## Tm2Sn2O7 (Fd-3m)
HSE results
remark: 4f levels left out
theoretical least direct gap: 4.50 eV
theoretical band gap with spin-orbit coupling: 4.48 eV
theoretical least direct gap with spin-orbit coupling: 4.48 eV

## KBaPdH3 (P63/mmc, #194)
HSE results
theoretical least direct gap: 2.80 eV
theoretical band gap with spin-orbit coupling: 2.24 eV

## MnCr2NbO8 (Cmmm, #65)
HSE results
theoretical least direct gap: 0.96 eV

## ordered Hg0.75Cd0.25Se (I-42m, #121)
HSE results
theoretical least direct gap: 0.23 eV
theoretical band gap with spin-orbit coupling: 0.11 eV
theoretical least direct gap with spin-orbit coupling: 0.11 eV

## AgAsSe2 (R-3m, #166)
r2SCAN-L results
theoretical least direct gap: 0.86 eV
measured: AgAsSe2 (rocksalt (B1), Fm-3m): band gap 0.9 eV

## GeW2S6 (C2, #5)
r2SCAN+rVV10 results
theoretical least direct gap: 1.40 eV

## La2AgInS5 (Cmc21)
HSE results
theoretical least direct gap: 2.25 eV
theoretical band gap with spin-orbit coupling: 2.25 eV

## LiTmO2 (Pnma, #62)
HSE results
remark: 4f levels left out
theoretical least direct gap: 6.48 eV

## AmS2Cl2 (C2/m, #12)
HSE results
theoretical least direct gap: 0.74 eV

## BiCrGeO6 (P42nm, #102)
HSE results
theoretical least direct gap: 1.97 eV
theoretical band gap with spin-orbit coupling: 1.86 eV

## MgMo2O7 (P21/c, #14)
HSE results
theoretical least direct gap: 5.11 eV

## Tl2InPuCl8 (P2/m, #10)
HSE results
theoretical least direct gap: 3.27 eV

## BaCa2Ge3O9 (P-1, #2)
HSE results
theoretical least direct gap: 5.15 eV
theoretical band gap with spin-orbit coupling: 5.13 eV

## TlRuBr6 (C2/m)
HSE results
theoretical least direct gap: 1.31 eV

## Ca2Ti6O11N2 (Cm, #8)
HSE results
theoretical least direct gap: 3.73 eV
theoretical band gap with spin-orbit coupling: 3.69 eV

## Na3LiTe2 (P-4m2)
HSE results
theoretical least direct gap: 3.10 eV
theoretical band gap with spin-orbit coupling: 2.84 eV
theoretical least direct gap with spin-orbit coupling: 2.84 eV

## ordered Cd0.2Zn0.8Se (I-4m2, #119)
HSEsol results
theoretical least direct gap: 2.05 eV
theoretical band gap with spin-orbit coupling: 1.91 eV
density: 5.45 g/cm³
energy above competing phases: 8 meV/atom
measured: Cd0.2Zn0.8Se (alloy, zincblende, F-43m): band gap 2.37 eV (film, 300 K, spectroscopic ellipsometry)

## Ca2FeWO6 (P-1)
HSE results
theoretical least direct gap: 2.06 eV
theoretical band gap with spin-orbit coupling: 1.94 eV

## LiTaFeGe (F-43m, #216)
HSE results
theoretical least direct gap: 2.28 eV
theoretical band gap with spin-orbit coupling: 1.57 eV
theoretical least direct gap with spin-orbit coupling: 2.18 eV

## ordered Mg0.5Cd0.5S (P-4m2, #115)
HSE results
theoretical least direct gap: 3.15 eV
theoretical band gap with spin-orbit coupling: 3.13 eV

## Mo3O5 (P-1)
HSE results
theoretical least direct gap: 0.97 eV
density: 7.06 g/cm³

## RbGd2AgS4 (Cmcm, #63)
HSE results
theoretical least direct gap: 2.36 eV

## Cs2PtU3O12 (R-3m)
HSE results
theoretical least direct gap: 2.97 eV
theoretical band gap with spin-orbit coupling: 2.75 eV
theoretical least direct gap with spin-orbit coupling: 2.77 eV

## PmSmTb2N4 (P2/m, #10)
HSE results
remark: 4f levels left out
theoretical least direct gap: 0.69 eV